Computed values

Experiment gives PtS (tetragonal, B17, P42/mmc) at ambient pressure an optical gap of 0.8 eV (polycrystal).
Task: estimate the HSEsol result for tetragonal platinum(II) sulfide (at 3 GPa).
Answer: calculated band gap 1.57 eV

Q: What does PBE give for ordered Li2Se0.25S0.75 in Pm-3m?
A: The calculated band gap is 3.10 eV.

In experiments on BaS (Fm-3m), the band gap is 3.78 eV.
Task: estimate the GW (G0W0@PBE) result for rock-salt BaS in Fm-3m.
Answer: calculated band gap 3.41 eV

Task: estimate the PBEsol result for NaYSe2 in R-3m (-0.8% biaxial strain in the (0001) plane).
Answer: calculated band gap 1.64 eV

Q: What does HSE06@PBE give for the (11-20) surface of Ca3S2Se in P-6m2 (6.0 Å film)?
A: The calculated band gap is 2.70 eV.

As measured, BaSe (Fm-3m) at ambient pressure has a band gap of 3.7 eV.
Q: What does GW (G0W0@PBE) give for rock salt barium selenide in Fm-3m (at 1 GPa)?
A: The calculated band gap is 3.04 eV.

Q: What does HSE06 give for BaMg2Sb2 in C2/m?
A: The calculated band gap is 1.43 eV.

Task: estimate the r2SCAN+rVV10 result for MnNiGeSb in P3m1.
Answer: calculated band gap 0.00 eV

Task: estimate the HSE06@PBE result for Lu2TaNbO8 in Immm.
Answer: calculated band gap 4.41 eV

Q: What does r2SCAN+rVV10 give for CsTl2TaTe4 in I-42m?
A: The calculated band gap is 1.98 eV.

As measured, TiAl (phase not stated) has a band gap of 0 eV (metallic, no gap).
Task: estimate the LAK result for γ-titanium aluminide in P4/mmm.
Answer: calculated band gap 0.00 eV

Task: estimate the HSE06 result for MgZnAs4 in F222.
Answer: calculated band gap 1.73 eV

Measurements on unstrained CaTe (Fm-3m) find an optical gap of 4.1 eV.
Q: What does HSE06@PBE give for rock salt calcium telluride in Fm-3m (+1% biaxial strain in the (001) plane)?
A: The calculated band gap is 2.37 eV.

Task: estimate the r2SCAN+U+rVV10 result for Be2CrF6 in P21/c.
Answer: calculated band gap 3.39 eV

Task: estimate the G0W0 with spin-orbit coupling result for Ca2RuH6 in Fm-3m.
Answer: calculated band gap 4.16 eV

Q: What does HSE06 give for Li3SnSb3Te7 in R3?
A: The calculated band gap is 0.67 eV.

Q: What does HSE06@PBE give for SnSiO4 in I41md (-2.4% biaxial strain in the (001) plane)?
A: The calculated band gap is 4.62 eV.

In the lab, CaO (Fm-3m) shows a band gap of 7.0 eV.
Task: estimate the WC result for rock salt quicklime in Fm-3m.
Answer: calculated band gap 3.55 eV

Q: What does G0W0 with spin-orbit coupling give for Cs2P2Se6 in Immm?
A: The calculated band gap is 2.48 eV.

Q: What does HSE06+D3(BJ) give for BeZnSeTe in P3m1 (-1.5% biaxial strain in the (0001) plane)?
A: The calculated band gap is 2.47 eV.

Q: What does HSE06 give for calcium nitride bromide (Ca2NBr) in R-3m?
A: The calculated band gap is 3.60 eV.

Q: What does PBE0 give for Lu3Ga2B3O12 in Ia-3d?
A: The calculated band gap is 5.57 eV.

Task: estimate the r2SCAN+rVV10 result for K2TlAsS3 in P213.
Answer: calculated band gap 2.50 eV

Task: estimate the r2SCAN result for TiTaB4 in P6/mmm.
Answer: calculated band gap 0.00 eV

Task: estimate the HSE06 result for Cu4NbS4Cl in C2.
Answer: calculated band gap 2.68 eV

Task: estimate the r2SCAN result for Nd2TiO2N2 in Cmce (remark: 4f levels left out).
Answer: calculated band gap 0.60 eV

In the lab, unstrained MgSe (zincblende, F-43m) shows a band gap of 4.0 eV.
Q: What does PW91 give for wurtzite magnesium selenide (+2% biaxial strain in the (0001) plane, other dimensions held)?
A: The calculated band gap is 2.41 eV.

Q: What does HSE06 give for BAsO3 in R3c?
A: The calculated band gap is 5.39 eV.

Q: What does r2SCAN give for NaHfZrTe3 in R3m?
A: The calculated band gap is 0.00 eV.

As measured, C (Fd-3m) has a band gap of 5.4 eV (diamond, 0 K).
Task: estimate the HSE06@PBE result for diamond (carbon).
Answer: calculated band gap 5.28 eV

Task: estimate the GW (G0W0@PBE) result for half-Heusler TiCoSb in F-43m.
Answer: calculated band gap 1.47 eV

Task: estimate the HSE06 result for Bi2WO6 in Aea2.
Answer: calculated band gap 3.14 eV